Simulation summary

thallium nickel aluminum oxide (TlNi3AlO8) (R-3m) was studied in r2SCAN, where its volume per atom equals 14.0 A^3/atom. Experiment gives BAs (F-43m) a volume of 13.63 Å³/atom (diffraction). Within PBE, cubic BAs (F-43m) is found to have a volume per atom of 14.0 A^3/atom. When K2Ag2GeS4 (C2/c) is measured, the volume is 24.66 Å³/atom (diffraction). K2Ag2GeS4 (Fddd) was studied in r²SCAN+rVV10, where its volume per atom equals 24.2 A^3/atom. strontium copper technetium oxide (Sr2CuTcO5) (Pmmm) was studied in r2SCAN, where its volume per atom equals 13.2 A^3/atom. Measurements on TiS (P63/mmc) find a volume of 15.18 Å³/atom (diffraction). Within r²SCAN+rVV10, titanium sulfide (TiS) (P63/mmc) is found to have a volume per atom of 14.7 A^3/atom. rubidium beryllium oxide (Rb2BeO2) (P21/c) was studied in r2SCAN, where its volume per atom equals 18.1 A^3/atom. When Li2O (Fm-3m) at ambient pressure is measured, the volume is 8.19 Å³/atom (diffraction). antifluorite Li2O (P = 4 GPa) was studied in PBEsol, where its volume per atom equals 7.7 A^3/atom. Within r2SCAN, ordered Mg0.2Zn0.8Ag (C2/m) is found to have a volume per atom of 16.3 A^3/atom. Measurements on BaCu2O2 (I41/amd) find a volume of 16.48 Å³/atom (diffraction). barium copper oxide (BaCu2O2) (I4/mmm) was studied in PBEsol, where its volume per atom equals 13.4 A^3/atom. CeBeSi2 (Cmcm) was studied in r2SCAN, where its volume per atom equals 17.1 A^3/atom. In experiments on AuIn2 (Fm-3m), the volume is 22.91 Å³/atom (diffraction). AuIn2 intermetallic (R-3m) was studied in PBE, where its volume per atom equals 26.2 A^3/atom. Measurements on Ga2O3 (C2/m) find a volume of 10.44 Å³/atom (273 K, diffraction). alpha-Ga2O3 (R-3c) was studied in PBE, where its volume per atom equals 10.3 A^3/atom.